Computed values

Compound  Space group  Case  measured  Theory  Remark  Result
GaSb  -  La migration by the interstitial mechanism, zinc-blende, charge +3  -  RPA+ on HSE06's orbitals  -  barrier to long-range migration in 3D 1.89 eV
Zr in place of Mo at the interface of Mo(110) on 4H-SiC(0001)  -  1.22×10¹⁴ per cm²  -  HSE06  the contact is strongly strained; an idealized interface; the same calculation in r2SCAN failed its lab check on Si and Ge  interfacial segregation energy (Mo bulk reference) -1.21 eV
RuPtAl$_2$  #123  -  -  the bands' velocities (r²SCAN, with PBEsol's spin-orbit correction)  -  ħω_p (r²SCAN) 5.00 eV
dolomite CaMg(CO3)2  R-3  -  refractive index 1.626 (dolomite, single crystal, at 589 nm, mean of the principal indices), size of the birefringence 0.179 (dolomite, at 589 nm)  HSE06  of the electrons alone, at long wavelengths  refractive index 1.60; birefringence δ 0.163
Cu$_5$Zn  #12  -  -  r2SCAN  -  R at λ = 450 nm 58 %; R at λ = 550 nm 70 %; R at λ = 633 nm 87 %; R at λ = 650 nm 90 %
Hf$_2$TiS$_4$  #12  -  -  r2SCAN  -  mean Bader basin volume V$_{Bader}$ of Hf 12.8 Å^3; mean Bader basin volume V$_{Bader}$ of Ti 10.6 Å^3; mean Bader basin volume V$_{Bader}$ of S 24.1 Å^3
Mg$_2$ZnS$_3$  #9  -  -  HSE06  -  calculated band gap 4.14 eV
Pd8In2Te  P4/mmm  -  -  r2SCAN  -  optical dielectric constant (real part, 633 nm) -15; dielectric loss factor ε″ at 633 nm wavelength 22
ZrPt$_3$ contact on AlGaN$_2$ (000$\bar{1}$)  -  -  -  r²SCAN with HSE06 band edges  this method failed its lab check  n-type SBH 2.41 eV; p-type SBH 1.77 eV
PdIn2  I4/mcm  -  -  mBEEF  doubtful  DOS within ~0.2 eV of E$_F$ 0.342 states/eV per atom
TlFeSe$_2$  #12  -  ordered moment 2.1 μB (powder, for Fe, neutron diffraction)  r²SCAN+rVV10  -  maximum sphere-projected spin moment 3.24 μB
Ti$_2$VO$_5$  #15  -  -  r²SCAN+U  -  bulk modulus K 189 GPa
Pd$_4$Si (010) surface  #65  terminated by 2 Pd, with Si beneath  -  r2SCAN  -  isotropic surface stress f (tensile positive) 2.2 N/m
Dy$_2$(SO$_3$)$_2$(SO$_4$)·2H$_2$O  #15  -  -  r2SCAN  without LO-TO splitting  maximum zone-center phonon frequency (no LO-TO splitting) 3657 cm-1
RbNb$_3$VCl$_{11}$  #62  -  -  r²SCAN+U  -  electron effective mass 44.00 m_e
BaMgZn$_2$Ga  #44  -  -  r2SCAN  -  Ba 5d contribution to N(E$_F$) in states per eV per Ba atom 0.93; Zn 3d contribution to N(E$_F$) in states per eV per Zn atom 0.008; Ga 4s contribution to N(E$_F$) in states per eV per Ga atom 0.044; Ga 4p contribution to N(E$_F$) in states per eV per Ga atom 0.75